Computed values

[DFT-HSE06] α-PdCl₂: computed Eg = 2.3 eV
[DFT-r2SCAN] Sn₄RhFeCa₂ (Amm2): D(EF) = 0.36 per eV per atom
[DFT-r2SCAN] NbLaBa₂O₆ (R3̄): highest lattice vibrational frequency = 765 cm^-1, ⟨ωph⟩ = 257 cm^-1, Debye temperature from the mean lattice vibrational frequency = 493 K, largest phonon band gap = 154 cm^-1, zero-point vibrational energy = 47.8 meV per atom, specific isochoric heat capacity cv at T = 298 K = 0.353 J/g·K
[r2SCAN+rVV10] pyrite-type MnTe₂: pressure coefficient dω/dp of the highest optical phonon = -0.1 cm-1/GPa, Grüneisen constant of the highest-frequency vibration = -0.04, minimum mode Grüneisen parameter γ_min (ω ≥ 50 cm-1) = -0.5, bulk modulus = 44 GPa; vs measured: bulk modulus 34.6 GPa (high-pressure neutron powder diffraction)
[r2SCAN+rVV10] ZrRbS₂F (P2₁/m), T/K = 300: median speed of heat-carrying phonons along the highest-κ direction = 2.0 km/s, median relaxation time of heat-carrying phonons along the highest-κ direction = 3.1 ps
[HISS] GaMnGe (P4/nmm), -3.6% (100) biaxial strain: magnetic moment = 1.3 μ_B/atom; vs measured: unstrained GaMnGe (Cu2Sb type, P4/nmm): saturation moment per atom 0.553 μB
[r2SCAN shifted to the HSE06 gap] AcGeF₇ (P2₁/m): long-wavelength refractive index = 1.46, high-frequency dielectric constant ε∞ = 2.13, real part of the complex refractive index at 589 nm = 1.47, birefringence Δn at long wavelengths = 0.013, birefringence (λ = 589 nm) = 0.013, νd = 100
[r2SCAN+SOC] Ag₂Ba₂SbP (P6̄m2) (remark: The undoped crystal's own electrons and holes change the coefficient by 10 μV/K or more up to 10¹⁸ per cm³ at 300 K, up to 10¹⁹ at 600 K and up to 10²⁰ at 900 K, and the second set's often at heavier doping and lower temperature too. Those values hang on the gap, and on giving electrons and holes the same relaxation time. r2SCAN usually makes a gap too narrow. HSE06 gives these bands a gap of 0.38 eV): undoped electrical conductivity over relaxation time along the a axis at room temperature = 0.25 ×10¹⁸ per Ω m s, undoped electrical conductivity over relaxation time along the a axis at 600 K = 2.1 ×10¹⁸ per Ω m s, undoped electrical conductivity over relaxation time along the a axis at 900 K = 5.8 ×10¹⁸ per Ω m s, c-axis electrical conductivity per relaxation time σ/τ of the undoped material at room temperature = 0.034 ×10¹⁸ per Ω m s, c-axis electrical conductivity per relaxation time σ/τ of the undoped material at 600 K = 0.27 ×10¹⁸ per Ω m s, c-axis electrical conductivity per relaxation time σ/τ of the undoped material at 900 K = 0.60 ×10¹⁸ per Ω m s